Simulation summary

* Zn14As2S17 (space group Cm): DFT-HSE06 computed band gap 2.38 eV
* CuAu-type InGaP2, biaxially strained by +2% in the (001) plane: HSE06@PBE computed band gap 1.61 eV [observed: unstrained InGaP2 (alloy, F-43m): band gap = 1.9 eV (295 K)]
* CsAu (space group Pm-3m), biaxially strained by -0.5% in the (001) plane: PBEsol+D3(BJ) computed band gap 0.57 eV [observed: unstrained CsAu (Pm-3m): optical gap = 2.6 eV (optical absorption)]
* CdCu2S2 (space group I4/mmm): r²SCAN+rVV10 computed band gap 0.00 eV
* Sr2Ge (010) surface (space group Pnma), thickness t = 10.2 Å: DFT-PBEsol computed band gap 0.00 eV
* PbTiF6 (space group R-3m): DD-r²SCANH with spin-orbit coupling computed band gap 7.57 eV
* SrI2 (space group Pnma): HSE06+D3 computed band gap 4.60 eV
* KO3Br (space group R3m): LAK computed band gap 4.13 eV
* Tl2BaTe2 (space group R-3m): DFT-HSE06 computed band gap 1.78 eV
* TlCaYSe3 (space group Imm2): r²SCAN+rVV10 computed band gap 1.30 eV
* UNBr (space group P4/nmm): DFT-HSE06 computed band gap 1.68 eV
* CuIn4GaS8 (space group F-43m), biaxially strained by -2% in the (111) plane: DFT (LDA) computed band gap 0.00 eV
* Re2B (space group P63/mmc): DFT-r2SCAN computed band gap 0.00 eV [observed: Re2B (hexagonal): band gap = 0 eV (a metal, no gap)]
* GaSi2As (space group R3m): DFT-HSE06 computed band gap 1.31 eV
* Ba3CdTiN4 (space group P4/nmm), no spin: DFT-r2SCAN computed band gap 0.55 eV
* CoCuSi2 (100) surface (space group Pmn21), thickness t = 12.0 Å: DFT-PBE computed band gap 0.00 eV
* SmIrGe (space group Pnma): DFT-PBE (remark: 4f levels left out) computed band gap 0.00 eV
* KW3O9 (space group P6/mmm): DFT-r2SCAN computed band gap 0.00 eV
* SrHg2As2 (space group P-3m1): SCAN computed band gap 0.00 eV
* KSeCN (space group P21/c), start: r²SCAN: GW (G0W0@r²SCAN) computed band gap 6.60 eV
* CuCoF6 (space group Pnn2): DFT-r2SCAN computed band gap 0.79 eV
* CsTlHfO3 (space group Amm2): DFT-HSE06 computed band gap 3.50 eV
* BiOF (space group C2/m): DFT-HSE06 computed band gap 4.62 eV [observed: BiOF (P4/nmm): band gap = 3.6 eV (direct)]
* Rb2TlYF6 (space group Fm-3m): r²SCAN0 computed band gap 6.71 eV